DFT results

Q: What does r2SCAN-L give for Al3Ru2 (I4/mmm)?
A: The cell volume per atom is 13.6 Å³/atom.

Task: estimate the r2SCAN+U result for NaCd2PuO6 (R3).
Answer: cell volume per atom 13.8 Å³/atom

Q: What does r2SCAN meta-GGA give for AlPdHf4 (I422)?
A: The cell volume per atom is 19.8 Å³/atom.

Q: What does r2SCAN meta-GGA give for AuMg5 (Cmmm)?
A: The cell volume per atom is 20.1 Å³/atom.

Task: estimate the r2SCAN meta-GGA result for CuLiO (I4/mmm).
Answer: cell volume per atom 11.2 Å³/atom
Experiment gives it a volume of 11.50 Å³/atom (diffraction).

Task: estimate the r2SCAN meta-GGA result for Pt5Zn2Ga (Pbam).
Answer: cell volume per atom 14.6 Å³/atom

Q: What does r2SCAN meta-GGA give for Ti8CaO6 (P2/m)?
A: The cell volume per atom is 12.8 Å³/atom.

Q: What does r2SCAN meta-GGA give for TaCrMg2N4 (P2/m) (-1.5% uniaxial strain along [100])?
A: The cell volume per atom is 9.9 Å³/atom.

Task: estimate the MS1 result for WZrBaO6 (P312).
Answer: cell volume per atom 16.1 Å³/atom

Q: What does r2SCAN meta-GGA give for Ir3Rh2S8 (C2/m)?
A: The cell volume per atom is 17.0 Å³/atom.

Task: estimate the r2SCAN meta-GGA result for Zn2PtMgLa (Imm2).
Answer: cell volume per atom 20.5 Å³/atom

Q: What does r2SCAN meta-GGA give for Co6NbTa (Fm-3m) (+3% biaxial strain in the (110) plane)?
A: The cell volume per atom is 12.2 Å³/atom.